crystal & space group & system & functional & remark & result & experiment \\
\hline
BaZn2P2O8 & No. 14 & Dy-for-Ba substitution, in the growth that favours it most & r2SCAN with HSE06 band edges & - & formation energy in the +1 charge state with the Fermi level at the valence band maximum -1.92 eV; formation energy in the -1 charge state with the Fermi level at the valence band maximum 8.93 eV & - \\
GaAlBP3 & Cm & on the lattice of GaAlBAs3 & PET-OMAD-S (machine-learned potential) & - & bulk modulus B0 55 GPa & - \\
Gd3Ga5O12 & Ia-3d & - & vdW-DF2 & - & isotropic shear modulus 72.5 GPa; isotropic Young's modulus 185 GPa; Poisson's ratio of a randomly oriented polycrystal 0.276; C11 228 GPa; C12 92.3 GPa; C13 92.3 GPa & shear modulus 88.3 GPa (garnet, 298 K, Hill average of single-crystal stiffnesses), Young's modulus 226.2 GPa (garnet, 298 K, Hill average of single-crystal stiffnesses), Poisson's ratio 0.28 (garnet, single crystal, average from measured elastic constants, Brillouin scattering), C11 285.9 GPa (garnet, single crystal, 293 K), C12 114.9 GPa (ultrasonic velocities) \\
Be4O3CN2 & No. 38 & - & HSE & - & computed energy gap 3.8 eV & - \\
β-TiNaP2O7 & - & - & r2SCAN+U & - & electron mass 9° off the a-axis 13 mₑ; electron effective mass me* along the b direction 13 mₑ; me* at 9° from the ab-plane normal 21 mₑ & - \\
TiTeSe4 & P2/m & - & r2SCAN+rVV10 & - & VBM-referenced center of mass of the occupied Se 4p partial DOS -3.00 eV & - \\
SnInP14 & No. 62 & - & HSE & - & computed energy gap 0.0 eV & - \\
CeCaRb2Se4 & No. 10 & - & r2SCAN+rVV10 & - & electron band mass 35.00 mₑ & - \\
Mn2VSbO6 & P21/c & at 600 K & r2SCAN+U & - & lattice thermal conductivity (κl) along [100] 2.7 W/m-K; lattice contribution to the b-axis thermal conductivity 2.7 W/m-K; κL,c 2.6 W/m-K & - \\
Gd3InO6 & R-3 & - & r²SCAN & - & electron mass m* in the basal (ab) plane 0.48 mₑ; electron effective mass along c 0.56 mₑ & - \\
melt-quenched amorphous In0.05As0.32Se0.63 & - & - & r2SCAN+rVV10 & a learned potential made the glass & harmonic specific heat at 500 K 0.308 J/g·K; harmonic specific heat at 600 K 0.310 J/g·K & - \\
calcite-type VBO3 & - & start: r²SCAN & DFT (r2SCAN) & - & energy gap Eg of the r²SCAN calculation used as input to G₀W₀ 0.40 eV & - \\
normal spinel SnMg2O4 & - & - & r²SCAN & - & Sn–O nearest-neighbor distance 1.97 Å; Mg–O nearest-neighbor distance 2.08 Å & - \\
Sr2Ir(OH)8 & P21/c & - & r²SCAN & - & computed energy gap 0.8 eV & - \\
melt-quenched amorphous In–O (40 at.% In and 60 at.% O) & - & holes trapped by the film itself & HSE & this method missed its lab check; a learned potential made the glass; often inside a band & std. dev. over sites, vertical level vs. VBM, +1 → 0 0.26 eV & - \\
ScY2Si2 & No. 62 & - & r²SCAN & the magnetic order is undecided & total magnetic moment per atom 0.2 μB per atom & - \\
Cs3AsS4 & No. 62 & S self-interstitial & r2SCAN+rVV10 with HSE06 band edges & - & zero-phonon line for electron capture in charge state +1 2.85 eV; E_rel (e⁻ capture at q = +1) 0.47 eV; mean phonon energy of the q → q − 1 electron-capture transition with q = +1 35 meV; lower limit of the Huang-Rhys parameter for electron capture at q = +1 13.3; classical ΔEb for nonradiative electron capture at charge +1 3.05 eV; PL peak position for radiative electron capture by the +1 charge state 2.38 eV & - \\
B19 PdTi & No. 51 & - & PBEsol+DMFT & - & largest persistent d-electron local moment in the paramagnet 0.313 μB; maximum equal-time d-shell moment 1.675 μB; quasi-particle mass in units of the bare band mass 1.275 & - \\
HfAgF5 & No. 71 & - & r²SCAN & - & electric field gradient (EFG) Vzz at silver nuclei 7.35 ×10²¹ V/m²; EFG asymmetry parameter η at the Ag site 0.63; electric field gradient (EFG) Vzz at hafnium nuclei 34.3 ×10²¹ V/m²; EFG asymmetry parameter η at the Hf site 0.12; unsigned quadrupole coupling constant (QCC) of Hf 2797 MHz; highest Hf NQR frequency 598 MHz & - \\
Ca8PtN4 & F-43m & - & r²SCAN & - & Ca-projected mean phonon frequency 197 cm^-1; Pt-projected mean phonon frequency 62 cm^-1; N-projected mean phonon frequency 345 cm^-1 & - \\
Pd3PtIn4 & R3 & - & r²SCAN & - & absorption cross section per unit volume of a small sphere in water from 400 to 700 nm 17 μm²/μm³; absorption cross section per unit volume of a small sphere in water from 700 to 1350 nm 4.9 μm²/μm³ & - \\
Pt2KS3 & No. 166 & Pt monovacancy, site 9e at 0.5 0 0 & r2SCAN with HSE06 band edges & further charges may be stable & E(+2/+1) - E_VBM 0.37 eV; E_CBM - E(+2/+1) 1.74 eV; E(+1/0) - E_VBM 0.58 eV; E_CBM - E(+1/0) 1.53 eV & - \\
AuGe4Te5 & No. 139 & - & r2SCAN+rVV10 & - & average Au Bader charge -0.20 e; average Ge Bader charge 0.39 e; average Te Bader charge -0.28 e & - \\
kyanite (Al2SiO5) & - & Ti-for-Al substitution, site 2i at 0.45 0.7 0.7 & r2SCAN with HSE06 band edges & - & full width at half maximum of the emission band at 300 K for hole capture at charge 0 0.79 eV & - \\
CdSe0.8125Te0.1875/MgS0.3125Te0.6875 on CdSe0.8125Te0.1875(001) & - & - & HSE06 with spin–orbit coupling & - & conduction band discontinuity ΔEc (positive if higher in MgS0.3125Te0.6875) 1.392 eV; valence band discontinuity ΔEv (positive if higher in CdSe0.8125Te0.1875) 0.125 eV; computed energy gap of CdSe0.8125Te0.1875 1.222 eV; computed energy gap of MgS0.3125Te0.6875 2.739 eV & - \\
VPt2O6 & No. 10 & - & r2SCAN+U & - & shear modulus of elasticity 69 GPa; tensile modulus 184 GPa & - \\
Si3C & No. 115 & hole carriers & r2SCAN with spin–orbit coupling & The undoped crystal's own electrons and holes change the coefficient by 10 μV/K or more up to 10²⁰ per cm³ at 300 K, up to 10²¹ at 600 K and up to 10²¹ at 900 K, and the second set's often at heavier doping and lower temperature too. Those values hang on the overlap, and on giving electrons and holes the same relaxation time. r2SCAN can close a real gap. HSE06 gives these bands no gap & thermopower at 300 K for a doping level of 1e+18 cm⁻³ 12 μV K⁻¹; thermopower at 300 K for a doping level of 1e+19 cm⁻³ 13 μV K⁻¹; thermopower at 300 K for a doping level of 1e+20 cm⁻³ 22 μV K⁻¹; thermopower at 300 K for a doping level of 1e+21 cm⁻³ 52 μV K⁻¹ & - \\
GaNi2Y2 & No. 65 & - & r²SCAN & - & absorption cross section per unit volume of a small sphere in water from 400 to 700 nm 19 μm²/μm³; absorption cross section per unit volume of a small sphere in water from 700 to 1350 nm 5.7 μm²/μm³ & - \\
IrSr2O4 & No. 139 & - & HSE & - & computed energy gap 0.0 eV & IrSr2O4 (I41/acd): band gap 0.24 eV \\
Cd8S5Te3 & No. 8 & P-for-S substitution (site 5 of 5), 1 in 10 & HSE & - & computed widest gap in the density of states around EF 1.077 eV; computed electronic gap between occupied and empty levels 0.000 eV & - \\
Zn6Au2Mg & No. 12 & - & r²SCAN & - & stiffness coefficient c46 24.4 GPa & - \\
Ag2ZnGeSe4 & I-4 & - & PET-OMAD-S+D3(BJ) (machine-learned potential) & - & enthalpy of formation -0.2 eV per atom & - \\